Simulation summary

formula  symmetry  system  functional  remark  calculated energy band gap [eV]  measured
FeOCl  Pmmn  on the r2SCAN+U+rVV10 structure  mTASK  -  2.58  band gap 1.9 eV
Cd2Te3Br4  P-3m1  -  r2SCAN+D4  -  0.72  -
ZnCdSeS  R3m  -  HSE06 hybrid DFT  -  1.63  Cd0.5Zn0.5S0.5Se0.5 (wurtzite, P63mc): band gap 2.43 eV (film, 300 K, optical transmission)
SrPd2ZnAl  I-4m2  -  DFT (PBEsol)  -  0.00  -
C12H24CuN10O8  P-1  -  HSE06 hybrid DFT  -  4.23  -
Pt5Pd5Rh2  C2/m  -  r2SCAN meta-GGA  -  0.00  -
HfTa7Fe10Sb8  R3m  -  r2SCAN meta-GGA  -  0.00  -
Y3DyN4  Pm-3m  -  HSE06 hybrid DFT  4f levels left out  1.03  -
Au2SnSb2  R-3m  -  r2SCAN+SOC  -  0.00  -
(11-20)-oriented AlAgAu4Mg2 surface  R-3m  11.4 Å thin film  HSEsol  -  0.00  -
IrEuP  P213  -  r2SCAN meta-GGA  -  0.00  -
Rb3HCl2  -  (11-20) surface slab, approximately 9 Å thick, {110} in cubic notation  HSE06 hybrid DFT  -  3.59  -
SnBa2Ge2  Cmmm  -  HSE06 hybrid DFT  -  0.00  -
LuTeAt  Pmmn  -  HSE06 hybrid DFT  -  1.95  -
Ti3MgLa2Ca2O12  P1  -  HSE06 hybrid DFT  -  3.97  -
UY3Tl4Te8  R-3m  -  HSE06 hybrid DFT  -  1.09  -
C24H22CuN4O8  P-1  -  HSE06 hybrid DFT  -  3.93  -
Cd7MgTe8  F-43m  -  HSE06 hybrid DFT  -  1.76  -
(100)-oriented Pd7Mn3 surface  C2/m  20.3 Å thin film  HSE06 hybrid DFT  not the ground state  0.00  -
Zn0.375Mg0.625SiN2  Pna21  statistically disordered mixed crystal  HSE06 hybrid DFT  -  5.19  -
Sn3TeSeS  P21/m  -  HSE06 hybrid DFT  -  0.56  -
AlAgTe2  I-42d  -  B3LYP  -  2.21  band gap 2.35 eV
PdRhIrO6  P-31c  -  HSE06 hybrid DFT  -  0.00  -
PtSn3S3Se5  P3m1  -  HSE06 hybrid DFT  -  0.87  -